Calculated properties

thiospinel Sc2MnS4, (310)-oriented surface; RPBE; ΔE_ads(H2O) at the RPBE level -0.87 eV
NaCdAs (space group P-6m2); GGA-PBEsol; near-Fermi-level density of states (DOS, window half-width ≈ 0.2 eV) 0.086 states/eV per atom; modulus of rigidity (Hill average) 8.62 GPa; aggregate Young's modulus Y (VRH) 23.78 GPa; C11 94.69 GPa; C12 59.32 GPa; C13 4.48 GPa
Tl2PtCl6 (space group Fm-3m), electrons; HSE06 with spin–orbit coupling; S at carrier concentration 1e+18 cm⁻³ and T = 900 K -671 uV/K; S at carrier concentration 1e+19 cm⁻³ and T = 900 K -473 uV/K; S at carrier concentration 1e+20 cm⁻³ and T = 900 K -278 uV/K; S at carrier concentration 1e+21 cm⁻³ and T = 900 K -104 uV/K
CoP3 (space group Im-3); r²SCAN; 3d orbital population per Co atom (occupied states) 7.9; band center ε_3d − E_F of occupied Co states -3.25 eV; 3p orbital population per P atom (occupied states) 3.4; band center ε_3p − E_F of occupied P states -5.17 eV
CsCl-type MnV; OFR2; magnetization M 0.00 μ_B/atom
SnSeS (space group Pmn21); HSE; calculated monolayer band gap 1.71 eV
KBiO2 (space group C2/c), at 300 K; r²SCAN; a-axis lattice thermal conductivity 2.2 W/m-K; phonon thermal conductivity along b 1.2 W/m-K; lattice thermal conductivity along [001] 2.3 W/m-K
Cu2CeLaO2Te2 (space group P4mm); r²SCAN; effective mass of electrons in the (001) plane 35 m0; m_e*[001] 5.3 m0
tetragonal lanthanum orthovanadate; r²SCAN; B_0 115 GPa; vs expt.: LaVO4 (I41/amd): bulk modulus = 93 GPa (nanostructure, high-pressure XRD)
Na4Sc3CrO8 (space group R-3m); r²SCAN+U; n-type DOS effective mass 2.1 m0; effective density of states in the conduction band at room temperature 7.7e+19 per cm³; energy difference from the first conduction band to the next with the same spin 0.21 eV; m_h* 4.3 m0; m_h* (DOS) 4.7 m0; effective density of states at the valence band edge at room temperature 2.6e+20 per cm³
PuLaK2O4 (space group P2/m); r²SCAN+U; formation energy from the elements -2.86 eV per atom
K3EuF7 (space group Cm); r²SCAN; spin splitting between the valence band edges 0.10 eV; onset of opposite-spin states above the bottom of the conduction band 3.79 eV